cubic ZrAuIn [F4̄3m]
functional: HSE06
calculated min. direct gap: 0.886 eV

As2O2Se [I4/mmm]
functional: HSE06
remark: doubtful
calculated min. direct gap: 1.265 eV

tetragonal Zr₄GaGe₇ [I4̄m2]
functional: r²SCAN
4s orbital population per Ge atom (occupied states): 1.3
occupied Ge 4s band centre relative to E_F: -8.90 eV
4p orbital population per Ge atom (occupied states): 2.7
occupied Ge 4p band centre relative to E_F: -3.50 eV

Ca2PbTe3 [P-3m1]
functional: PET-OMAD-S (machine-learned potential)
elastic stiffness constant C44: 32.98 GPa
Poisson's ratio (Voigt–Reuss–Hill average): 0.245
longitudinal wave velocity of the polycrystalline aggregate: 3.396 km/s
transverse acoustic velocity v_T in polycrystalline form: 1.974 km/s
Debye temperature from elastic constants: 205.1 K

In2TeSe4 [I4/m], Sn on In's site, in the growth that favours it most
functional: r2SCAN+rVV10 with HSE06 band edges
remark: further charges may be stable
defect formation energy with E_F halfway between the VBM and CBM: 0.48 eV

tetragonal ordered CaIr₂Sn₀.₅Ge₁.₅ [P4̄m2]
functional: r²SCAN
PDOS(E_F) of calcium 3d orbitals per eV per atom of Ca: 0.30
PDOS(E_F) of iridium 5d orbitals per eV per atom of Ir: 0.39
PDOS(E_F) of tin 5s orbitals per eV per atom of Sn: 0.047
PDOS(E_F) of tin 5p orbitals per eV per atom of Sn: 0.38
PDOS(E_F) of germanium 4s orbitals per eV per atom of Ge: 0.045
PDOS(E_F) of germanium 4p orbitals per eV per atom of Ge: 0.29

monoclinic IBr₃Cl₄ [Pm]
functional: MVS
remark: doubtful
conduction-band effective mass: 2.53 m_e

β-zinc pyrovanadate, Ge dopant on a vanadium site
functional: the study of a defect in DD-RSH-CAM (in r2SCAN's lattice)
E_C − E_D (DD-RSH-CAM): 3.17 eV
defect acceptor level above the VBM (DD-RSH-CAM): 2.04 eV
DD-RSH-CAM energy separation between the deepest defect level and the nearer of the VBM and CBM: 2.04 eV

Si [Ia-3]
functional: TPSS
atomic volume: 18.2 Å^3/atom
experiment: volume = 18.26 Å³/atom (diffraction)

orthorhombic Zn₂SnSeSCl₄ [Pmm2]
functional: HSE06
calculated band gap: 1.84 eV

orthorhombic Mg₂Au [Pnma]
functional: r²SCAN
maximum ρλ over the transport axes: 12.4 ×10⁻¹⁶ Ω m²

orthorhombic CeClF₂ [Cmcm]
functional: r2SCAN+U
formation enthalpy: -3.88 eV/atom

tetragonal BaLa₂PdO₅ [P4/mbm]
functional: r²SCAN
ω_max: 663 cm⁻¹
mean phonon frequency: 257 cm⁻¹
Debye temperature from the mean lattice vibrational frequency: 492 K
largest frequency gap in the phonon band structure: 109 cm⁻¹
zero-point vibrational energy (ZPVE): 47.7 meV per atom
heat capacity per unit mass at constant volume and 298 K: 0.319 kJ/(kg K)

orthorhombic barium trisulfide [Aea2], (100) surface plane, film 10.3 angstroms in thickness
functional: r²SCAN
VBM depth below vacuum: 4.45 eV

orthorhombic La₅N₄ [Immm], (010) surface plane
functional: r²SCAN
work function Φ: 2.04 eV

orthorhombic LaScO3 [Pnma], +0.8% biaxial strain in the (001) plane
functional: GW (G0W0@HSE06)
calculated min. direct gap: 6.806 eV
experiment: unstrained LaScO3 (Pnma): band gap = 6.0 eV (onset of optical conductivity)